First-principles data

## LaZrN2 (lanthanum zirconium nitride) [P4/mmm]
DFT (PBEsol) results
density of states within about 0.2 eV of the Fermi level: 0.288 states/eV per atom
mean Fermi velocity: 7.175 10⁵ m/s
shear modulus (Hill average): 106.8 GPa
Young's modulus (Hill average): 268.4 GPa
elastic constant C11: 301.8 GPa
elastic constant C12: 144.1 GPa

## SrMgAu2Ge2 (strontium magnesium gold germanide) [P-3m1]
r2SCAN meta-GGA results
density of states within about 0.2 eV of the Fermi level: 0.347 states/eV per atom
Drude plasma energy (mean over directions): 4.583 eV
Drude plasma energy (in the basal plane): 4.782 eV
Drude plasma energy (along c): 4.156 eV
resistivity times mean free path, ρλ (mean over directions): 16.95 10⁻¹⁶ Ω m²
resistivity times mean free path, ρλ (in the basal plane): 16.09 10⁻¹⁶ Ω m²

## hexagonal FeGe [P6/mmm]
MS2 results
density of states within about 0.2 eV of the Fermi level: 0.524 states/eV per atom
spin polarisation near the Fermi level: -34.12 %
largest spin moment on one atom: 1.410 μB
expt.: ordered moment 1.67 μB (hexagonal, for Fe, 4.2 K)

## NbPt2 [Immm], +4.5% shear strain between [100] and [001]
BLYP results
density of states within about 0.2 eV of the Fermi level: 0.642 states/eV per atom
mean Fermi velocity: 5.559 10⁵ m/s
energy relative to the unstrained cell: 6.667 meV/atom
shear stress: 2.761 GPa

## Mg2Ga intermetallic [P-62m]
PBEsol+D3 results
density of states within about 0.2 eV of the Fermi level: 0.315 states/eV per atom

## MnTe2 [R-3m], -2.4% biaxial strain in the (0001) plane, other dimensions held
rMS-RPBEl results
density of states within about 0.2 eV of the Fermi level: 0.485 states/eV per atom
spin polarisation near the Fermi level: 40.01 %
largest spin moment on one atom: 3.266 μB
expt.: unstrained MnTe2 (cubic, Pa-3): ordered moment 5 μB (for Mn, 4.2 K)

## Hf6PtAl2 intermetallic [P-62m], (11-20) biaxial strain, ε = -3%
r2SCAN meta-GGA results
density of states within about 0.2 eV of the Fermi level: 0.711 states/eV per atom
energy relative to the unstrained cell: 27.28 meV/atom
mean in-plane stress, positive in tension: -7.506 GPa

## MnCoSi (manganese cobalt silicide) [P-62m]
r2SCAN meta-GGA results
density of states within about 0.2 eV of the Fermi level: 0.452 states/eV per atom
spin polarisation near the Fermi level: -27.85 %
largest spin moment on one atom: 3.179 μB
expt.: MnCoSi (Pnma): ordered moment 2.2 μB (powder, for Mn, neutron diffraction)